First-principles data

With r²SCAN+rVV10, we obtain for a (210)-oriented ordered Hg0.25Zn0.75Se surface in Pmn21, orthorhombic an E_surf of 0.4 J m-2.
With DFT-PBEsol, we obtain for potassium tantalum ruthenium oxide (K2TaRuO6) in Fm-3m, cubic (remark: doubtful) a lowest optical phonon frequency at Γ (imaginary shown as negative) of 178.2 1/cm.
Calculations on Hf4GeP in P4/mcc, tetragonal with DFT-r2SCAN yield a modulus of rigidity of 105 GPa, a Young modulus of 255 GPa, a Poisson's ratio σ of 0.21, a ρ of 12.3 g/cc, a bulk modulus (K) of 148 GPa and an AU of 0.09.
Calculations on TaNiP in P-6m2 with DFT-PBEsol yield a lowest optical phonon frequency at Γ (imaginary shown as negative) of 167.2 1/cm.
With DFT-r2SCAN, we obtain for Mo3Cr in Fm-3m a n(Mo 4d) per atom summed over filled states of 5.2, a centre of gravity of the occupied Mo 4d states with respect to the Fermi energy of -2.94 eV, a n(Cr 3d) per atom summed over filled states of 5.0 and a centre of gravity of the occupied Cr 3d states with respect to the Fermi energy of -2.24 eV.
With DFT-r2SCAN, we obtain for Zn2Co5SiB2 in P4/mbm, tetragonal an atomic volume of 10 Å³ per atom.
Calculations on a film of cubic GaP(110) on orthorhombic Y3TaO7(100) with r²SCAN+rVV10 yield an interfacial work of separation of 0.903 J m-2, a shortest distance across the interface of 1.91 Å and an interfacial dipole shift of 2.01 eV.
Calculations on Mo2Tc in P42/mmc with linear response in r²SCAN yield a λe-ph of 1.19.
With DFT-r2SCAN, we obtain for ordered Cs0.8Rb0.2F in I4/m, tetragonal an atomic volume of 26 Å³ per atom.
Calculations on Rb5PTe in P4/mmm, tetragonal with r²SCAN+rVV10 yield an E_hull of 0.0 meV/atom, a cohesive energy (E_coh) of 2.15 eV/atom, a ρ of 3.37 g/cc and a formation energy with SOC of -0.690 eV/atom.
Calculations on TiMnPtAl intermetallic in F-43m, cubic (absolute temperature 600 K) with DFT-r2SCAN yield a size of cubic forces relative to harmonic forces in per cent for classical thermal motion of 15, a 100 × τ_4ph⁻¹/τ_total⁻¹ for heat-carrying modes of 5 and a wave-like tunneling share of κL in percent of 1.
Calculations on VCrCo2 in P4/mmm with DFT-r2SCAN yield an absolute value of the nuclear quadrupole coupling constant of chromium of 3.42 MHz, a highest-frequency Cr NQR line of 1.71 MHz, a principal component of the electric field gradient at the cobalt site of -1.74 ×10²¹ V/m², a Co quadrupolar asymmetry parameter ηQ of 0.51, an absolute value of the nuclear quadrupole coupling constant of cobalt of 17.7 MHz and a highest-frequency Co NQR line of 3.68 MHz.
Calculations on holes in the valence band of YbGa2 intermetallic in P63/mmc, hexagonal with r²SCAN+SOC (remark: The undoped crystal's own electrons and holes change the coefficient by 10 μV/K or more up to 10²¹ per cm³ at 300 K, up to 10²¹ at 600 K and up to 10²¹ at 900 K, and the second set's often at heavier doping and lower temperature too. Those values, of which some even have their sign reversed, hang on the overlap, and on giving electrons and holes the same relaxation time. r2SCAN can close a real gap) yield a Seebeck coefficient at 600 K and a carrier concentration of 1e+18 cm⁻³ of -72 μV K⁻¹, a Seebeck coefficient at 600 K and a carrier concentration of 1e+19 cm⁻³ of -72 μV K⁻¹, a Seebeck coefficient at 600 K and a carrier concentration of 1e+20 cm⁻³ of -73 μV K⁻¹ and a Seebeck coefficient at 600 K and a carrier concentration of 1e+21 cm⁻³ of -79 μV K⁻¹.
Calculations on Ca2Bi3 intermetallic in Immm, orthorhombic with r²SCAN+rVV10 yield a worst-axis ρ0λ of 116 ×10⁻¹⁶ Ω m².
With r²SCAN+rVV10, we obtain for La2CuSe in Cmcm a width of the photon-energy range with hyperbolic dispersion of 0.00 eV and an average interband ε₂ between 800 and 2500 nm of 31.
With DFT-r2SCAN, we obtain for Ti3Mn2Al in P4/mmm an elastic constant C11 of 312 GPa, an elastic constant C12 of 82.8 GPa, an elastic constant C13 of 104 GPa, an elastic constant C33 of 241 GPa, an elastic constant C44 of 63.8 GPa and an elastic constant C66 of 83.6 GPa.
With r²SCAN+rVV10, we obtain for Dy2S2ICl in Pmm2 a mdh* of 1.5 m0, a VB effective density of states at room temperature of 4.5e+19 cm^-3 and a splitting of the top two valence bands of 0.09 eV.
With r²SCAN+rVV10, we obtain for TlSbCl4 in P21/c a principal component of the electric field gradient at the thallium site of 5.52 ×10²¹ V/m², a Tl quadrupolar asymmetry parameter ηQ of 0.80, a principal component of the electric field gradient at the antimony site of -21.1 ×10²¹ V/m², a Sb quadrupolar asymmetry parameter ηQ of 0.13, an absolute value of the nuclear quadrupole coupling constant of antimony of 277 MHz and a highest-frequency Sb NQR line of 82.7 MHz.
With DFT-r2SCAN, we obtain for cesium aluminum tin germanide (CsAlSn4Ge) in Fdd2, orthorhombic a compression modulus of 36 GPa.
Calculations on magnesium platinum boride (MgPt2B) in P6222, hexagonal with DFT-r2SCAN yield a n(Pt 5d) per atom summed over filled states of 9.0, a centre of gravity of the occupied Pt 5d states with respect to the Fermi energy of -3.73 eV, a n(B 2p) per atom summed over filled states of 2.7 and a centre of gravity of the occupied B 2p states with respect to the Fermi energy of -4.71 eV.
With DFT-r2SCAN, we obtain for vanadium platinum germanide (V6PtGe) in Pm-3, cubic an optical reflectivity R at 450 nm of 61 %, an optical reflectivity R at 550 nm of 65 %, an optical reflectivity R at 633 nm of 68 % and an optical reflectivity R at 650 nm of 68 %.
With r²SCAN+U+rVV10, we obtain for FeN3H9F3 in P21/c, monoclinic a net magnetic moment μ of 0.0 μ_B/atom.
With r²SCAN+U, we obtain for CrGeWO6 in P42nm, tetragonal (absolute temperature 300 K) a Λ_median of heat-carrying phonons of 160 nm, a median phonon group velocity (heat-carrying modes) of 3.7 km/s and a median lifetime of heat-carrying phonons of 35 ps.
Experimentally, unstrained BN (F-43m) has a volume of 5.91 Å³/atom (diffraction). With rev-vdW-DF2, we obtain for r-BN in R3m (-2% uniaxial strain along [11-20]) an atomic volume of 9 Å³ per atom.